Experiment gives LaAl3 (P63/mmc) a bulk modulus of 63 GPa (high-pressure equation of state).
Q: What does DFT (r2SCAN) give for Ni3Sn-type LaAl3?
A: The bulk modulus is 65 GPa.

Task: estimate the r2SCAN+rVV10 result for Ba5SnBi2 [Pnma].
Answer: bulk modulus 23 GPa

Q: What does DFT (PBEsol) give for Ni2CuIn4 [R-3m] (on the lattice of Ni2AuIn4)?
A: The bulk modulus is 70 GPa.

Task: estimate the DFT (r2SCAN) result for HT-TiPtGe [Pnma].
Answer: bulk modulus 186 GPa

Task: estimate the DFT (PBEsol) result for CaLaAgCu [F-43m].
Answer: bulk modulus 54 GPa

Q: What does DFT (r2SCAN) give for K2PbO3 [P63/mcm]?
A: The bulk modulus is 69 GPa.

Q: What does r2SCAN+rVV10 give for KCu3O2 [P-3m1]?
A: The bulk modulus is 23 GPa.

Q: What does DFT (r2SCAN) give for La3RuIn [Pnma]?
A: The bulk modulus is 46 GPa.

Q: What does DFT (r2SCAN) give for γ-LiAlO2?
A: The bulk modulus is 101 GPa.

Task: estimate the SevenNet-l3i5 (machine-learned potential) result for Ca6Sn2O [Fm-3m].
Answer: bulk modulus 35 GPa

Q: What does DFT (r2SCAN) give for CuAgZn [P4/nmm]?
A: The bulk modulus is 120 GPa.

As measured, MgCO3 (R-3c) has a bulk modulus of 111 GPa (calcite-type rhombohedral, single crystal, single-crystal XRD under pressure).
Task: estimate the DFT (r2SCAN) result for magnesite (MgCO3).
Answer: bulk modulus 117 GPa

Task: estimate the DFT (r2SCAN) result for GdThBi2 [R-3m].
Answer: bulk modulus 65 GPa

Q: What does DFT (r2SCAN) give for La3Al2RhO9 [P-3m1]?
A: The bulk modulus is 207 GPa.

Task: estimate the DFT (r2SCAN) result for SrCaInN [Cmcm].
Answer: bulk modulus 43 GPa

Q: What does DFT (r2SCAN) give for UMo2O8 [Pban]?
A: The bulk modulus is 142 GPa.